Simulation summary

Crystal  Symmetry  System  experimental value  Functional  Remark  Result
cubic TaC  -  at 4 GPa  -  LDA (VWN)  -  mean density of states in a window of roughly ±0.2 eV centred on E<sub>F</sub> 0.307 states/eV per atom; Fermi velocity averaged over the Fermi surface 9.774 10⁵ m/s
D022 NbAl<sub>3</sub>  -  -  -  r²SCAN  -  mean density of states in a window of roughly ±0.2 eV centred on E<sub>F</sub> 0.116 states/eV per atom
NbMo<sub>3</sub>  Cmmm  -  -  GGA-PBE  -  mean density of states in a window of roughly ±0.2 eV centred on E<sub>F</sub> 0.502 states/eV per atom; Fermi velocity averaged over the Fermi surface 6.847 10⁵ m/s
CoGe  Pm-3m  -  -  DFT-LDA  -  mean density of states in a window of roughly ±0.2 eV centred on E<sub>F</sub> 0.786 states/eV per atom; Fermi velocity averaged over the Fermi surface 3.137 10⁵ m/s; spin polarisation in the vicinity of the Fermi level -47.78 %; shear modulus (VRH average) 32.08 GPa; Young's modulus (Voigt–Reuss–Hill average) 90.91 GPa; single-crystal elastic constant C11 222.2 GPa
VTeSe  -  2D sheet, two layers, parallel, Se over Te  -  PBE+D3(BJ)  doubtful  mean density of states in a window of roughly ±0.2 eV centred on E<sub>F</sub> 0.330 states/eV per atom; spin polarisation in the vicinity of the Fermi level -20.28 %
NiRuAl  P3m1  on the lattice of NiCuAl  -  GGA-PBEsol  -  mean density of states in a window of roughly ±0.2 eV centred on E<sub>F</sub> 0.869 states/eV per atom; Fermi velocity averaged over the Fermi surface 2.541 10⁵ m/s; direction-averaged Drude plasma frequency 3.557 eV; unscreened plasma energy in the basal plane 3.490 eV; intraband plasma energy for polarisation parallel to the c axis 3.686 eV; direction-averaged ρλ 12.07 10⁻¹⁶ Ω m²
CaSi2  I41/amd  -  -  GGA-PBEsol  -  mean density of states in a window of roughly ±0.2 eV centred on E<sub>F</sub> 0.262 states/eV per atom; direction-averaged Drude plasma frequency 4.034 eV; unscreened plasma energy in the basal plane 4.407 eV; intraband plasma energy for polarisation parallel to the c axis 3.158 eV; direction-averaged ρλ 21.68 10⁻¹⁶ Ω m²; (ρλ)_ab 18.96 10⁻¹⁶ Ω m²
IrAl<sub>3</sub>  P6<sub>3</sub>/mmc  -3% biaxial strain in the (0001) plane  -  r2SCAN+SOC  -  mean density of states in a window of roughly ±0.2 eV centred on E<sub>F</sub> 0.203 states/eV per atom; ΔE vs. the undeformed cell 41.69 meV/atom; average in-plane normal stress (+ tensile, − compressive) -15.57 GPa
α-Pt<sub>2</sub>Si  -  -1.5% biaxial strain in the (001) plane  -  r²SCAN  -  mean density of states in a window of roughly ±0.2 eV centred on E<sub>F</sub> 0.224 states/eV per atom; Fermi velocity averaged over the Fermi surface 11.75 10⁵ m/s; direction-averaged Drude plasma frequency 7.595 eV; unscreened plasma energy in the basal plane 6.398 eV; intraband plasma energy for polarisation parallel to the c axis 9.549 eV; direction-averaged ρλ 10.87 10⁻¹⁶ Ω m²
AlB2-type HfB<sub>2</sub>  -  -2.4% uniaxial strain along [0001]  -  GGA-PBE  -  mean density of states in a window of roughly ±0.2 eV centred on E<sub>F</sub> 0.107 states/eV per atom; ΔE vs. the undeformed cell 7.794 meV/atom; uniaxial stress (+ tensile, − compressive) -10.20 GPa
antiperovskite Ti3InC  Pm-3m  -  -  rev-vdW-DF2  -  mean density of states in a window of roughly ±0.2 eV centred on E<sub>F</sub> 0.709 states/eV per atom; shear modulus (VRH average) 90.12 GPa; Young's modulus (Voigt–Reuss–Hill average) 225.7 GPa; single-crystal elastic constant C11 297.7 GPa; single-crystal elastic constant C12 78.84 GPa; single-crystal elastic constant C44 79.12 GPa
rock-salt ZrN  Fm-3m  -2.25% biaxial strain in the (001) plane  ZrN (Fm-3m): plasma energy 8.08 eV (film, Drude-Lorentz fit to a published dielectric function)  GGA-PBEsol  -  mean density of states in a window of roughly ±0.2 eV centred on E<sub>F</sub> 0.313 states/eV per atom; Fermi velocity averaged over the Fermi surface 10.50 10⁵ m/s; direction-averaged Drude plasma frequency 9.196 eV; unscreened plasma energy in the basal plane 9.308 eV; intraband plasma energy for polarisation parallel to the c axis 8.967 eV; direction-averaged ρλ 6.384 10⁻¹⁶ Ω m²
RuWN  P4/nmm  -  -  r²SCAN  -  mean density of states in a window of roughly ±0.2 eV centred on E<sub>F</sub> 0.651 states/eV per atom; direction-averaged Drude plasma frequency 5.939 eV; unscreened plasma energy in the basal plane 6.816 eV; intraband plasma energy for polarisation parallel to the c axis 3.592 eV; direction-averaged ρλ 7.620 10⁻¹⁶ Ω m²; (ρλ)_ab 5.915 10⁻¹⁶ Ω m²
Al  Fm-3m  +1.5% biaxial strain in the (001) plane  unstrained Al (Fm-3m): plasma energy 14.98 eV, plasma energy 14.76 eV (Drude fit to measurements, epsilon infinity taken as 1), plasma energy 15.3 eV (Drude fit to optical data), product of resistivity and mean free path 7.6 10⁻¹⁶ Ω m² (single crystal, by Fuchs' model, residual resistivity against thickness)  GGA-PBEsol  -  mean density of states in a window of roughly ±0.2 eV centred on E<sub>F</sub> 0.393 states/eV per atom; Fermi velocity averaged over the Fermi surface 14.93 10⁵ m/s; direction-averaged Drude plasma frequency 12.45 eV; unscreened plasma energy in the basal plane 12.54 eV; intraband plasma energy for polarisation parallel to the c axis 12.28 eV; direction-averaged ρλ 5.059 10⁻¹⁶ Ω m²
delta-TiH<sub>2</sub>  Fm-3m  at 4 GPa  -  GGA-PBEsol  -  mean density of states in a window of roughly ±0.2 eV centred on E<sub>F</sub> 0.548 states/eV per atom; Fermi velocity averaged over the Fermi surface 1.985 10⁵ m/s; direction-averaged Drude plasma frequency 3.010 eV; direction-averaged ρλ 10.51 10⁻¹⁶ Ω m²
Nb  Im-3m  -  -  GGA-PBE  -  mean density of states in a window of roughly ±0.2 eV centred on E<sub>F</sub> 1.550 states/eV per atom; Fermi velocity averaged over the Fermi surface 5.507 10⁵ m/s
alpha′-Ag3In  Pm-3m  -  -  r²SCAN  -  mean density of states in a window of roughly ±0.2 eV centred on E<sub>F</sub> 0.283 states/eV per atom; Fermi velocity averaged over the Fermi surface 12.99 10⁵ m/s; direction-averaged Drude plasma frequency 8.566 eV; direction-averaged ρλ 9.162 10⁻¹⁶ Ω m²
Ti<sub>2</sub>VC<sub>3</sub>  I4/mmm  -  -  GGA-PBEsol  -  mean density of states in a window of roughly ±0.2 eV centred on E<sub>F</sub> 0.349 states/eV per atom; shear modulus (VRH average) 203.7 GPa; Young's modulus (Voigt–Reuss–Hill average) 493.9 GPa; single-crystal elastic constant C11 538.9 GPa; single-crystal elastic constant C12 188.2 GPa; single-crystal elastic constant C13 127.4 GPa
TaTiMo  P3m1  -  -  GGA-PBEsol  -  mean density of states in a window of roughly ±0.2 eV centred on E<sub>F</sub> 1.126 states/eV per atom; shear modulus (VRH average) 62.37 GPa; Young's modulus (Voigt–Reuss–Hill average) 168.9 GPa; single-crystal elastic constant C11 269.2 GPa; single-crystal elastic constant C12 178.6 GPa; single-crystal elastic constant C13 146.7 GPa
AgAl  I4<sub>1</sub>/amd  -  -  r²SCAN  -  mean density of states in a window of roughly ±0.2 eV centred on E<sub>F</sub> 0.340 states/eV per atom; Fermi velocity averaged over the Fermi surface 10.34 10⁵ m/s; direction-averaged Drude plasma frequency 8.082 eV; unscreened plasma energy in the basal plane 8.319 eV; intraband plasma energy for polarisation parallel to the c axis 7.588 eV; direction-averaged ρλ 8.645 10⁻¹⁶ Ω m²
SnSTe  -  2D sheet, two layers, parallel, Te over Te  -  r2SCAN+rVV10  -  mean density of states in a window of roughly ±0.2 eV centred on E<sub>F</sub> 0.249 states/eV per atom; bilayer binding energy 0.285 J/m^2
diamond cubic Sn  -  -  C11 69 GPa (cubic, single crystal), C12 29.3 GPa (gray tin, 300 K), C44 36 GPa (gray tin (α), single crystal); Sn (β (tetragonal), I41/amd): Young's modulus 44 GPa; Sn (β-Sn (white), I41/amd): shear modulus 19.9 GPa  GGA-PBEsol  -  mean density of states in a window of roughly ±0.2 eV centred on E<sub>F</sub> 0.070 states/eV per atom; shear modulus (VRH average) 21.14 GPa; Young's modulus (Voigt–Reuss–Hill average) 54.35 GPa; single-crystal elastic constant C11 62.32 GPa; single-crystal elastic constant C12 32.10 GPa; single-crystal elastic constant C44 26.48 GPa
HfTaN<sub>2</sub>  P-6m2  -  -  GGA-PBEsol  -  mean density of states in a window of roughly ±0.2 eV centred on E<sub>F</sub> 0.321 states/eV per atom; Fermi velocity averaged over the Fermi surface 4.999 10⁵ m/s; direction-averaged Drude plasma frequency 4.537 eV; unscreened plasma energy in the basal plane 3.693 eV; intraband plasma energy for polarisation parallel to the c axis 5.871 eV; direction-averaged ρλ 12.98 10⁻¹⁶ Ω m²
Heusler LiRhGa<sub>2</sub>  -  -  -  GGA-PBEsol  -  mean density of states in a window of roughly ±0.2 eV centred on E<sub>F</sub> 0.376 states/eV per atom; Fermi velocity averaged over the Fermi surface 8.330 10⁵ m/s; shear modulus (VRH average) 42.15 GPa; Young's modulus (Voigt–Reuss–Hill average) 113.5 GPa; single-crystal elastic constant C11 140.4 GPa; single-crystal elastic constant C12 113.7 GPa
Cs<sub>2</sub>NaCoF<sub>6</sub>  Fm-3m  -1.5% uniaxial strain along [111], other dimensions held  -  GGA-PBEsol  doubtful: the average over energy may be far from the value at the Fermi level itself, and can even change the other way  mean density of states in a window of roughly ±0.2 eV centred on E<sub>F</sub> 0.747 states/eV per atom
Ru<sub>2</sub>Al<sub>3</sub>  I4/mmm  -  -  LDA (VWN)  doubtful  mean density of states in a window of roughly ±0.2 eV centred on E<sub>F</sub> 0.275 states/eV per atom
fluorite-type PtSn2  Fm-3m  -1.5% uniaxial strain along [111]  -  DFT-LDA  -  mean density of states in a window of roughly ±0.2 eV centred on E<sub>F</sub> 0.355 states/eV per atom; Fermi velocity averaged over the Fermi surface 8.683 10⁵ m/s
B2 LuHg  -  -  -  DFT-LDA  -  mean density of states in a window of roughly ±0.2 eV centred on E<sub>F</sub> 0.794 states/eV per atom; Fermi velocity averaged over the Fermi surface 4.559 10⁵ m/s
TiSe2  -  sheet, two layers, turned 180°, Se over Ti  -  DFT-LDA  -  mean density of states in a window of roughly ±0.2 eV centred on E<sub>F</sub> 0.316 states/eV per atom; bilayer binding energy 0.250 J/m^2
ZrCl  -  sheet, two layers, parallel, Cl over Cl  -  DFT-LDA  doubtful  mean density of states in a window of roughly ±0.2 eV centred on E<sub>F</sub> 0.251 states/eV per atom
ZrSi  Fm-3m  on the lattice of ZrAs  -  LDA+SOC  -  mean density of states in a window of roughly ±0.2 eV centred on E<sub>F</sub> 0.256 states/eV per atom; Fermi velocity averaged over the Fermi surface 3.976 10⁵ m/s
Ta<sub>3</sub>NbC<sub>4</sub>(010) surface  C2/m  6.3 Å film  -  GGA-PBEsol  -  mean density of states in a window of roughly ±0.2 eV centred on E<sub>F</sub> 0.409 states/eV per atom